With r2SCAN meta-GGA, we obtain for ZrTiVN3 in P3m1 a lattice constant a of 3.067 Å, a lattice constant c of 7.421 Å, a density of 6.372 g/cm³, a mean distance to the nearest neighbour of 2.136 Å, a shortest distance from N to its first shell of neighbours of 2.103 Å and a longest distance from N to its first shell of neighbours of 2.252 Å.

When Cu2GeS3 (Cc) is measured, a = 5.3 Å (on the paper's own axes). With SCAN, we obtain for monoclinic Cu2GeS3 in No. 9 a lattice constant a of 6.414 Å, a lattice constant b of 11.183 Å, a lattice constant c of 6.444 Å and a cell angle β of 109.11 degrees.

Measurements on TiO2 (I41/amd) find a = 3.784, c = 9.515 Å (anatase). Calculations on anatase (TiO2) with B3LYP yield a lattice constant a of 3.781 Å and a lattice constant c of 9.708 Å.

Calculations on Fe4Co4PtNi in Amm2 (-4.5% uniaxial strain along [001]) with DFT (PBEsol) yield a lattice constant a of 3.586 Å, a lattice constant b of 3.635 Å, a lattice constant c of 17.07 Å, a density of 10.64 g/cm³, a mean distance to the nearest neighbour of 2.452 Å and a shortest distance from Fe to its first shell of neighbours of 2.416 Å.

Calculations on RbCrTeO6 in No. 149 with DFT (PBEsol) yield a lattice constant a of 5.122 Å, a lattice constant c of 6.231 Å, a density of 4.235 g/cm³, a mean distance to the nearest neighbour of 1.986 Å, a shortest distance from Te to its first shell of neighbours of 1.951 Å and a longest distance from Te to its first shell of neighbours of 1.951 Å.

When CoPSe (pyrite-type derivative, Pa-3) is measured, the density is 6.29 g/cm³ (298 K, high-pressure modification, X-ray density). Calculations on CoPSe in No. 29 with HSE06 hybrid DFT yield a lattice constant a of 5.556 Å, a lattice constant b of 5.590 Å, a lattice constant c of 5.549 Å, a density of 6.510 g/cm³, a mean distance to the nearest neighbour of 2.257 Å and a shortest distance between two atoms of 2.244 Å.

Calculations on BaSeSO6 in No. 146 (+1.6% (0001) biaxial strain) with HSE06+D3 yield a lattice constant a of 6.497 Å, a lattice constant c of 17.36 Å, a density of 2.704 g/cm³, a mean distance to the nearest neighbour of 1.659 Å, a shortest distance from S to its first shell of neighbours of 1.437 Å and a longest distance from S to its first shell of neighbours of 1.437 Å.

As measured, Mn2B (CuAl2 type, I4/mcm) at ambient pressure has a density of 7.19 g/cm³ (X-ray density, X-ray diffraction). As measured, Mn2B (tetragonal, I4/mcm) at ambient pressure has a = 5.149, c = 4.209 Å. With r2SCAN meta-GGA, we obtain for Mn2B in I4/mcm (at 8 GPa) a lattice constant a of 4.986 Å, a lattice constant c of 4.039 Å, a density of 7.984 g/cm³, a mean distance to the nearest neighbour of 2.094 Å and a mean distance from the Mn site to its 15 nearest neighbours of 2.429 Å.

Calculations on YSc2Pt9 in No. 123 with r2SCAN meta-GGA yield a lattice constant a of 4.022 Å and a lattice constant c of 12.04 Å.

Calculations on a (001) slab of Sr2PdIn2 (ca. 11 Å thick, in the ordered crystal's own setting) with DFT (PBEsol) yield a lattice constant a of 4.431 Å, a lattice constant b of 11.78 Å, a mean distance to the nearest neighbour of 2.942 Å and a height between the outermost atoms of 8.247 Å.

With r2SCAN meta-GGA, we obtain for MgPdCuSi in No. 216 a lattice constant a of 6.045 Å, a density of 6.686 g/cm³ and a mean distance to the nearest neighbour of 2.618 Å.

With r2SCAN meta-GGA, we obtain for Ti3Cr3CN5 in P3m1 a lattice constant a of 2.993 Å, a lattice constant c of 14.56 Å, a density of 5.612 g/cm³ and a mean distance to the nearest neighbour of 2.080 Å.